Computed values

Task: estimate the r2SCAN result for Au4Sc (I4/m).
Answer: formation energy per atom -0.6 eV atom⁻¹
In experiments on it, the formation enthalpy is -286.5 kJ/mol (high-temperature direct synthesis calorimetry).

Task: estimate the LDA result for a 2D sheet of Bi2Te3-type indium sesquitelluride (N = 3 layers).
Answer: cleaving energy 0.4 J m⁻²

Q: What does PET-OMat-S (machine-learned potential) give for InBPSb (R3m) (+3% biaxial strain in the (0001) plane)?
A: The energy difference ΔE with respect to the unstrained lattice is 17.21 meV/atom and the mean in-plane stress (negative in compression) is 3.902 GPa.

Q: What does r2SCAN give for barium hexafluoropalladate(IV) (BaPdF6) (R-3m)?
A: The average volume per atom is 14 Å^3/atom.

Q: What does PBEsol give for BGaP2 (P-4m2) (+2% isotropic strain within the (001) plane)?
A: The bulk modulus B_0 is 105 GPa.

Q: What does r2SCAN give for CF4La2N2 (R-3m)?
A: The density is 4.93 g/cc, the signed distance to the hull of all other phases (positive above) is 44 meV/atom and the atomization energy per atom is 6.19 eV atom⁻¹.

Task: estimate the PBEsol result for spinel MgIn2O4 (Fd-3m).
Answer: density 5.89 g/cc

Task: estimate the PBEsol result for LiRu2Ta (Fm-3m).
Answer: ω_ln 15.0 meV, λ_L (clean limit) 47 nm, coherence length ξ of the defect-free superconductor 275 nm, superconducting gap variation over the Fermi surface 57 % and λ⟨ω²⟩ 171 meV²